Calculated properties

Compound & Symmetry & Functional & Isochoric heat capacity C$_{V}$ at T = 50 K [J/(mol K)] & Isochoric heat capacity C$_{V}$ at T = 100 K [J/(mol K)] & Isochoric heat capacity C$_{V}$ at T = 200 K [J/(mol K)] & Isochoric heat capacity C$_{V}$ at T = 298 K [J/(mol K)] & Isochoric heat capacity C$_{V}$ at T = 600 K [J/(mol K)] & Isochoric heat capacity C$_{V}$ at T = 1000 K [J/(mol K)] & experiment \\
\hline
MnAs$_{2}$O$_{6}$ & P$\bar{3}$1m & r²SCAN+U & 15.3 & 50.4 & 113.4 & 154.8 & 201.6 & 216.0 & - \\
rock-salt CaS & Fm-3m & r2SCAN meta-GGA & 7.6 & 26.2 & 41.6 & 46.0 & 48.8 & 49.6 & heat capacity = 47.4 J/(mol K) (300 K) \\
Ni$_{3}$Cs$_{4}$F$_{10}$ & Cmce & r²SCAN+U & 124 & 233 & 342 & 381 & 413 & 420 & - \\
purple plague (Al$_{2}$Au) & Fm$\bar{3}$m & r2SCAN meta-GGA & 16.8 & 39.3 & 61.5 & 68.4 & 73.2 & 74.1 & - \\
NaSi & C2/c & r2SCAN meta-GGA & 15.6 & 30.2 & 41.8 & 45.6 & 48.8 & 49.4 & - \\
CuNi2(PO4)2 & P21/c & r²SCAN+U & 26 & 83 & 166 & 216 & 283 & 308 & - \\
Mg$_{4}$B$_{6}$O$_{12}$Se & I$\bar{4}$3m & r2SCAN meta-GGA & 28 & 97 & 221 & 320 & 474 & 534 & - \\
MnYGe & Pnma & r2SCAN meta-GGA & 21.3 & 50.4 & 67.2 & 71.4 & 73.8 & 74.4 & - \\